Task: estimate the DFT-r2SCAN result for a (11-20)-oriented surface of Be1 Se4 Zn3 [R3m] (9.7 Å thick).
Answer: surface ionization energy 6.01 eV

Q: What does r2SCAN+U give for Gd2Mn2O7 [Fd-3m]?
A: The magnetic moment is 1.82 μB/atom.

Q: What does r2SCAN shifted to the HSE06 gap give for ordered Hg₀.₅Cd₀.₅O [C2/m]?
A: The calculated onset above band gap is 0.62 eV, the onset of direct absorption at 10 per μm is 3.95 eV, the direct absorption at 589 nm is 0.19 per μm and the efficiency of an ideal solar cell 0.5 μm thick by direct absorption is 11.0 %.

Q: What does DFT-r2SCAN give for zinc orthostannate (Zn₂SnO₄) [Cmmm]?
A: The energy above hull is 51 meV/atom, the cohesive energy is 4.19 eV/atom, the density is 6.36 g/cm³ and the formation energy with spin-orbit coupling is -1.682 eV/atom.
Experiment gives Zn2SnO4 (spinel, Fd-3m) a density of 6.393 g/cm³ (X-ray density).

Task: estimate the DFT-r2SCAN result for B1 Ca2 Cl1 O3 [P2₁/c] (300 K).
Answer: lattice thermal conductivity 3.7 W/(m K), isotopically pure lattice thermal conductivity 3.8 W/(m K), lattice thermal conductivity in 100 nm grains 2.9 W/(m K), lattice thermal diffusivity 1.8 mm²/s, isochoric heat capacity 2.03 MJ/(m³ K) and heat capacity weighted anharmonic linewidth percent of frequency 1.7

Task: estimate the DFT-r2SCAN result for ordered Zr₀.₅Ti₀.₅Pt₅ [C2/m].
Answer: density of states within about 0.4 eV of the Fermi level 0.747 states/eV per atom

Q: What does r2SCAN with HSE06 band edges give for a Sr vacancy defect (Vac_Sr) in double perovskite Sr₂InTaO₆ (growth conditions most conducive to defect formation)?
A: The formation energy with Fermi level in mid gap is 0.36 eV.

Q: What does DFT-HSE06 give for Au6 Ba1 Ge1 [R-3m]?
A: The calculated band gap is 0.00 eV.

Q: What does r2SCAN+D3(BJ) give for Cd6 S5 Te1 [Cm]?
A: The formation energy is -0.65 eV/atom.

Task: estimate the DFT-r2SCAN result for ytterbium thioaluminate (YbAl₂S₄) [Cccm].
Answer: elastic constant (C44) 14.9 GPa, elastic constant (C55) 28.8 GPa and elastic constant (C66) 31.2 GPa

Task: estimate the r2SCAN+rVV10 result for the (10-11) surface of BaLaSn2O6 [R32] (remark: perhaps lowered by a distortion).
Answer: surface energy 0.28 J/m2

Task: estimate the DFT-r2SCAN result for chalcopyrite CuBSe2 [I-42d].
Answer: electron effective mass 0.44 m_e

Q: What does r2SCAN+U give for Cr1 Ni2 O24 P6 Ti3 [R3]?
A: The electron effective mass is 33.00 m_e.

Task: estimate the DFT-r2SCAN result for lanthanum oxytelluride (La₂O₂Te) [I4/mmm].
Answer: lattice thermal conductivity along a at 300 K by the Boltzmann equation in r2SCAN 9.64 W/(m K), lattice thermal conductivity along b at 300 K by the Boltzmann equation in r2SCAN 9.64 W/(m K), lattice thermal conductivity along c at 300 K by the Boltzmann equation in r2SCAN 3.93 W/(m K), free path beyond which half of the heat is carried at 300 K by the Boltzmann equation in r2SCAN 25.6 nm, mean lattice thermal conductivity with one isotope of each element at 300 K by the Boltzmann equation in r2SCAN 7.87 W/(m K) and share of the heat-carrying phonons' scattering that is by four-phonon collisions at 300 K by the Boltzmann equation in r2SCAN 13.1 %

Q: What does DFT-r2SCAN give for La1 Mn2 Si2 Y1 [P4mm]?
A: The electrons per atom (filled shells, Mn 3d) is 5.6, the band centre from the Fermi level (filled shells, Mn 3d) is -3.36 eV, the electrons per atom (filled shells, Si 3p) is 3.3 and the band centre from the Fermi level (filled shells, Si 3p) is -2.79 eV.

Q: What does DFT-r2SCAN give for K1 Ta1 Te3 [Pnma]?
A: The density is 6.03 g/cm³, the energy above competing phases is 52 meV/atom, the cohesive energy is 3.78 eV/atom and the states at Fermi level is 0.05 per eV per atom.

Task: estimate the DFT-r2SCAN result for Ag1 F2 H1 [P6₃/mmc] (under +3% shear between [1-100] and [0001]).
Answer: lowest optical phonon at the zone centre (negative if imaginary) 17.59 cm⁻¹, mean electronic relative permittivity 2.299 and long-wavelength refractive index (mean over directions) 1.516

Q: What does r2SCAN with HSE06 band edges give for Zn substituting for Sc (Zn_Sc) in Fr1 O8 Sc1 Se2 [P-3] (remark: further charges may be stable)?
A: The zero phonon line (electron capture at charge 0) is 4.32 eV, the relaxation energy (electron capture at charge 0) is 1.57 eV, the mean phonon energy (electron capture at charge 0) is 53 meV, the lower bound on the Huang Rhys factor (electron capture at charge 0) is 29.4, the classical barrier to nonradiative capture (electron capture at charge 0) is 1.20 eV and the emission peak if radiative (electron capture at charge 0) is 2.75 eV.

Q: What does DFT-HSE06 give for F substituting for S (F_S) in Ba1 Pd1 S2 [Cmcm]?
A: The transition level above valence band (+1/0) is 0.76 eV, the transition level below conduction band (+1/0) is 0.44 eV, the transition level above valence band (0/-1) is 0.86 eV and the transition level below conduction band (0/-1) is 0.33 eV.

Q: What does DFT-r2SCAN give for Tm3FeSi3 [C2/m]?
A: The plasma frequency is 1.33 eV, the rms Fermi velocity is 1.68 ×10⁵ m/s, the resistivity times mean free path is 51.0 ×10⁻¹⁶ Ω m², the lowest plasma frequency is 1.11 eV, the highest plasma frequency is 1.51 eV and the resistivity times mean free path along best axis is 40.5 ×10⁻¹⁶ Ω m².

Task: estimate the DFT-r2SCAN result for amorphous Fe77B12Co11 (remark: a learned potential made the glass).
Answer: density 7.598 g/cm³, mean coordination 12.401, mean bond length 2.517 Å and formation energy 0.060 eV/atom

Q: What does DD-RSH-CAM give for 2H-copper aluminum oxide [P6₃/mmc] (8 GPa)?
A: The calculated smallest direct gap is 4.999 eV.

Q: What does r2SCAN+rVV10 give for GaAs(110) on top of CuGaS₂(101)?
A: The work of separation is 0.784 J/m², the shortest distance across is 2.30 Å and the interface dipole is -0.139 eV.

Q: What does DFT-r2SCAN give for Ca2 Ir1 O6 Zn1 [C2/m]?
A: The cohesive energy with spin-orbit coupling is 4.91 eV/atom.

Task: estimate the PET-OMAD-S (machine-learned potential) result for BePbSb2 [I-42d].
Answer: formation energy 0.14 eV/atom

Task: estimate the HSE06+SOC result for n-type carriers in C54 RuAl₂.
Answer: Seebeck coefficient at 300 K (doping 1e+18 per cm³) -610 μV/K, Seebeck coefficient at 300 K (doping 1e+19 per cm³) -412 μV/K, Seebeck coefficient at 300 K (doping 1e+20 per cm³) -223 μV/K and Seebeck coefficient at 300 K (doping 1e+21 per cm³) -86 μV/K

Task: estimate the HSE06+BSE result for Li2O [P42/mnm] (started as Pnnm).
Answer: binding energy of the lowest direct exciton 0.703 eV, energy of the lowest bright exciton 4.402 eV and refractive index at 589 nm with excitons 1.899
As measured, Li2O (Fm-3m) has a refractive index of 1.644 (at 589 nm, handbook value).

Task: estimate the DFT-r2SCAN result for ZrTi2Mn9 [C2/m].
Answer: largest spin moment within a sphere 3.26 μB

Task: estimate the r2SCAN+rVV10 result for non-crystalline gallium zinc indium tin oxide (Zn/(Ga+Zn+In+Sn) = 0.18, In/(Ga+Zn+In+Sn) = 0.08, Sn/(Ga+Zn+In+Sn) = 0.08) (remark: a learned potential made the glass).
Answer: Cahill-Pohl minimum thermal conductivity at 300 K 0.99 W/(m K), Cahill-Pohl minimum thermal conductivity at high temperature 1.1 W/(m K), longitudinal speed of sound 5.21 km/s and transverse speed of sound 2.71 km/s

Q: What does DFT-r2SCAN give for Sn-119 Mossbauer data on Ba2 Cu1 Pd3 Sn4 [P-4m2]?
A: The mean isomer shift against CaSnO3 or SnO2 is 1.96 mm/s.

Q: What does rev-vdW-DF2 give for cadmium selenide (CdSe) [Cmcm]?
A: The formation energy is -0.38 eV/atom.
When CdSe (α, P63mc) is measured, the formation enthalpy is -143.1 kJ/mol (298.15 K, selected value from second and third law evaluations, vapour pressure and EMF).

Q: What does DFT-r2SCAN give for a (211)-oriented surface of Ge1 Ti1 [Pnma]?
A: The surface energy is 1.39 J/m2.